DFT results

r2SCAN+U run on cubic SrCoO3 finished: mean atomic volume = 11 A^3/atom [lab value: volume 11.23 Å³/atom (diffraction)]
hybrid DFT (HSE06) run on NH4AlBr4 [I41/a] finished: computed direct band gap = 5.27 eV, computed electronic band gap E_g with SOC included = 5.20 eV